DFT results

With r2SCAN+rVV10, we obtain for beryllium selenate (P3_121) a mass per unit volume of 3.71 g cm⁻³, a signed distance to the hull of all other phases (positive above) of -57 meV/atom and a cohesive energy of 4.46 eV atom⁻¹. With HSE06, we obtain for Sc incorporated on the Hf sublattice adjacent to Y incorporated on the Zr sublattice in hafnium zirconate (Pc) (long-range-ordered alloy) (remark: the host may rearrange around Sc_Hf–Y_Zr(+2); the host may rearrange around Sc_Hf(+1); the host may rearrange around Y_Zr(+1)) a binding energy ((Sc_Hf-Y_Zr)[2+] from Sc_Hf[+] + Y_Zr[+], positive = bound) of 0.91 eV. Calculations on Ni4IrPd3 (I4/mmm) with r²SCAN yield a magnetic moment on the nickel atom of 0.99 Bohr magnetons and a magnetic moment on the iridium atom of 0.98 Bohr magnetons. Calculations on NaGeSb (P63mc) (+1% biaxial strain in the (0001) plane) with HSE06 yield a cell volume per atom of 28 Å³ per atom. With r2SCAN shifted to the HSE06 gap, we obtain for Sr3GeO5 (P-43m) a n_∞ of 1.76, an electronic contribution to the dielectric constant of 3.11, an index of refraction at 589 nm of 1.79, a ν_d of 38, a direct absorption edge (α = 1 μm⁻¹) of 3.91 eV and a theoretical offset of the absorption onset above the band gap of 0.07 eV. With r²SCAN, we obtain for InGaTe (I4_1md) a bulk modulus B of 36 GPa. Calculations on Ba2CePtO6 (110) (Fm-3m) (top layer 2 O, then Ba2CePtO2) with r²SCAN yield a vacuum work function of 5.5 eV. With HSE06, we obtain for RbPt(PO4)2 (P-3) a largest absolute integrated magnetization in any Pt atomic sphere of 0.29 Bohr magnetons. Calculations on LiMgBS3 (Cc) with HSEsol yield a net magnetization of 0.0 μB per atom. Calculations on AuBe5-type LuCu5 with r²SCAN yield a shear elastic modulus of 42.9 GPa, a Young modulus of 116 GPa, a Poisson ratio (ν) of 0.35, a mass per unit volume of 9.94 g cm⁻³, a bulk modulus of 129 GPa and a universal anisotropy index A^U of 0.01. Calculations on Ni5Zn2Si (I4/mmm) with r²SCAN yield a CIE 1976 lightness of 81, a CIE a* of 0.00, a b* value of 10 and a C*_ab of 10. Calculations on La3AlCrSe7 (P1) (temperature: 300 K) with r2SCAN+rVV10 yield a lattice thermal conductivity along the a axis within a single 100 nm grain of 0.67 W/(m·K), an intragrain lattice thermal conductivity along b for a grain size of 100 nm of 0.50 W/(m·K) and an intragranular κ_lat along the c axis (grain size 100 nm) of 0.52 W/(m·K). Calculations on carbon (P6_3/mmc) with r2SCAN+rVV10 yield a cell volume per atom of 9 Å³ per atom. As measured, C (Fd-3m) has a volume of 5.67 Å³/atom (293 K, diffraction). Calculations on the cadmium germanium arsenide (110)/barium trisulfide (001) heterointerface with r2SCAN+rVV10 with HSE06 band edges yield a valence band offset ΔE_v (positive if lower in BaS3) of 1.42 eV and a conduction band offset ΔE_c (positive if lower in BaS3) of -0.580 eV. Calculations on Ba2Ag3Sn6 (P-62m) with r²SCAN yield a 5d-projected local density of states at the Fermi level per eV per barium atom of 0.40, a 4d-projected local density of states at the Fermi level per eV per silver atom of 0.064, a 5s-projected local density of states at the Fermi level per eV per tin atom of 0.076 and a 5p-projected local density of states at the Fermi level per eV per tin atom of 0.39. Calculations on CdTiSeO6 (P-31c) with PET-MAD-S 1.6 (machine-learned potential) (remark: without LO-TO splitting) yield a top zone-centre optical mode of 733 cm-1. Calculations on rhombohedral lanthanum gallium oxide (10-11) (R-3c) (top layer half a plane of LaO, then O, from the bulk band edges) with r²SCAN yield a VBM depth below vacuum of 5.7 eV. With r2SCAN + SOC, we obtain for LiSr2ReN4 (P2_1/m) a r2SCAN band gap with spin-orbit coupling of 2.21 eV. Calculations on WMoTe3Se (P3m1) with r2SCAN+rVV10 yield a bulk modulus B of 43 GPa. Calculations on the Ti3Ga/silicon (100) metal-semiconductor junction with r²SCAN yield a γ_int of 0.14 J/m^2. Calculations on K2Pb2TeS2 (C2/m) with r2SCAN shifted to the HSE06 gap + SOC yield a direct absorption edge (α = 10 μm⁻¹) of 1.68 eV and an ideal PCE at 0.5 μm absorber thickness (direct transitions only) of 29.3 %. With MACE-MPA-0+D3(BJ) (machine-learned potential), we obtain for As3S3O2 (I4/mmm) a lowest optical phonon frequency at Γ (imaginary shown as negative) of -147.7 cm-1. Calculations on La2RuAl (P63cm) with r²SCAN yield a bare Drude plasma energy of 1.84 eV, a minimum unscreened plasma energy over polarizations of 1.74 eV, a lowest plasmon energy of 12.80 eV, a fraction of incident sunlight absorbed by an opaque specimen of 44 %, a visible light transmittance of a 10 nm film of 20 % and a hyperbolic window width of 0.00 eV. Calculations on ferrous niobate (C2/m) with r2SCAN+rVV10 yield an electron effective mass m* of 1.76 m₀. Calculations on La2AgAl4Ge3 (P-4m2) with r²SCAN yield a CIE 1976 lightness of 81, a CIE a* of 2, a b* value of 3 and a C*_ab of 4. With r2SCAN+U, we obtain for Cu6AmO8Cl (Fm-3m) an imaginary part of the interband dielectric function at 3 eV of 4.2 and an imaginary part of the interband dielectric function at 5 eV of 2.7. Calculations on Si vacancy in Si2N2O (Cmc21) with HSE06 (remark: v_Si(-4) may not be converged; v_Si can rearrange into a lower defect; shallow levels aren't counted) yield a minimum stable defect charge q of -4 e. With r²SCAN, we obtain for Fe incorporated on the Pt sublattice in RuPtNi2 (P4/mmm) (1 out of 8) a near-Fermi-level density of states (DOS, window half-width ≈ 0.4 eV) of 1.151 states/eV per atom, a near-E_F spin polarization of -2.82 %, a total magnetic moment per cell of 2.95 Bohr magnetons and a maximum local spin moment of 3.304 Bohr magnetons. With r²SCAN, we obtain for BaCe2O2Te2 (I4/mmm) a mass per unit volume of 6.43 g cm⁻³, a signed distance to the hull of all other phases (positive above) of 55 meV/atom and a cohesive energy of 5.73 eV atom⁻¹. With r2SCAN+rVV10, we obtain for double perovskite Cs2BiCuCl6 (Fm-3m) a highest-frequency Cl NQR line of 12.7 MHz. Calculations on orthorhombic triiron boride (Pnma) with r²SCAN yield a theoretical band-gap energy of 0.0 eV. Calculations on NiAs-type nickel bismuthide (0001) (top layer Bi, then Ni and, on the other side, top layer Ni, then Bi) with r²SCAN yield a mean surface excess energy per unit area of 1.10 J/m^2 and a mean tensile surface stress τ (in-plane average) of 1.4 N/m.